{"formula": "Tl₂BiW₃O₁₂", "sg": "R-3m", "xc": "HSE", "theoretical band gap [eV]": 0.34}
{"formula": "CaB₂C₂", "sg": "I4/mcm", "case": "vanadium-for-Ca substitution", "xc": "r²SCAN with HSE06 band edges", "transition level above valence band (+1/0) [eV]": 0.46, "transition level below conduction band (+1/0) [eV]": 0.54}
{"formula": "C₂H₄AgN₃S₂", "sg": "P2₁/c", "xc": "r²SCAN+rVV10", "energy of formation [eV per atom]": -0.12}
{"formula": "YbYAgS3", "sg": "C2/m", "xc": "r²SCAN", "theoretical band gap [eV]": 0.00}
{"formula": "YSc₃Se₄", "sg": "Cmmm", "xc": "r²SCAN", "permittivity at 633 nm (ε1)": -3.7, "permittivity at 633 nm (ε2)": 2.5}
{"formula": "potassium calcium fluoride (KCaF₃)", "sg": "Pnma", "case": "F interstitial (Fᵢ)", "xc": "r²SCAN with HSE06 band edges", "emission width at 300 K (electron capture at charge 0) [eV]": 1.02}
{"formula": "C₁₂H₃₀Cl₃CoN₆", "sg": "R-3", "xc": "r²SCAN+rVV10 shifted to the HSE06 gap", "refractive index at long wavelengths": 1.69, "electronic permittivity": 2.85, "refractive index at 589 nm": 1.71, "birefringence at long wavelengths": 0.033, "birefringence at 589 nm": 0.038, "Abbe number": 41}
{"formula": "PrTbH₂I₄", "sg": "P-6m2", "xc": "r²SCAN+rVV10", "mean electron mass [electron masses]": 1.10}
{"formula": "zircon-type HfSiO₄(101) covered by Re(0001)", "xc": "r²SCAN+rVV10 with HSE06 band edges", "electron barrier [eV]": 3.50}
{"formula": "NaAgIn₂S₄", "sg": "Imma", "xc": "r²SCAN", "shear modulus [GPa]": 32, "Young's modulus [GPa]": 83}
{"formula": "CaSc2Se4", "sg": "P2/m", "xc": "r²SCAN+rVV10", "mean on site force constant (Ca) [N/m]": 82, "mean on site force constant (Sc) [N/m]": 120, "mean on site force constant (Se) [N/m]": 103}
{"formula": "Sc₁₅Os₅C₁₉", "sg": "P-1", "xc": "r²SCAN+rVV10", "volume [Å³ per atom]": 11.8}
{"formula": "K3NdBi2Se6", "sg": "C2/m", "xc": "HSE", "remark": "4f levels left out", "theoretical band gap [eV]": 2.61}
{"formula": "AcPuPO₂", "sg": "Cmcm", "xc": "r²SCAN", "electron density of states mass [m_e]": 1.8, "effective density of conduction states at 300 K [per cm³]": 5.9e+19, "distance to the next conduction band of its spin [eV]": 0.12, "hole mass [m_e]": 0.37, "hole density of states mass [m_e]": 0.77, "effective density of valence states at 300 K [per cm³]": 1.7e+19}
{"formula": "Fe6CoGa", "sg": "P4/mmm", "xc": "r²SCAN", "shear modulus [GPa]": 88, "Young's modulus [GPa]": 228}
{"formula": "AgAsS", "sg": "Pnma", "case": "interstitial Co (Coᵢ)", "xc": "r²SCAN, against HSE06's band edges", "defect's donor level, below the conduction-band bottom [eV]": 0.56, "defect's deepest level, from the nearer band edge [eV]": 0.04}
{"formula": "amorphous Ge₃₅Sb₃₁Se₂₅S₉", "xc": "r²SCAN+rVV10", "remark": "a learned potential made the glass; this method failed its lab check; its conductivities tend to be low", "Allen-Feldman thermal conductivity at 300 K [W/(m K)]": 0.174, "thermal diffusivity at 300 K [mm²/s]": 0.124}
{"formula": "BaTeSe", "sg": "Cc", "case": "at 300 K", "xc": "r²SCAN+rVV10", "lattice thermal conductivity [W/(m K)]": 0.72, "isotopically pure lattice thermal conductivity [W/(m K)]": 0.72, "lattice thermal conductivity in 100 nm grains [W/(m K)]": 0.58, "lattice thermal diffusivity [mm²/s]": 0.65, "isochoric heat capacity [MJ/(m³ K)]": 1.10, "heat capacity weighted anharmonic linewidth percent of frequency": 5.7}
{"formula": "TlSe-type thallium indium ditelluride", "case": "-3% equibiaxial strain in (100)", "xc": "r²SCAN", "volume [Å³ per atom]": 33.0, "measured": "unstrained TlInTe2 (I4/mcm): volume 32.28 Å³/atom (diffraction)"}
{"formula": "MgBe₂P₂", "sg": "P-3m1", "xc": "r²SCAN+rVV10", "density [g/cm³]": 2.44, "energy above competing phases [meV/atom]": -89, "cohesive energy [eV/atom]": 3.92}
{"formula": "perovskite YVO₃", "sg": "Pnma", "xc": "B3PW91", "theoretical widest gap near the Fermi level [eV]": 2.392, "theoretical gap between filled and empty levels [eV]": 2.392, "largest spin moment on one atom [μB]": 1.842, "measured": "band gap 1.7 eV (perovskite, single crystal, RIXS at O K edge), ordered moment 1.72 μB (for V, at 10 K, by neutron diffraction, on a single crystal)"}
{"formula": "CdBeS₂", "sg": "Pna2₁", "xc": "evGW0", "theoretical band gap [eV]": 4.19}
{"formula": "YCuSi₂", "sg": "P2₁/m", "xc": "r²SCAN", "energy of formation [eV per atom]": -0.61}
{"formula": "C₁₀H₆O₂N₂F₆", "sg": "P-1", "xc": "r²SCAN+rVV10", "energy above hull [meV/atom]": 213, "cohesive energy [eV/atom]": 5.04, "density [g/cm³]": 2.00}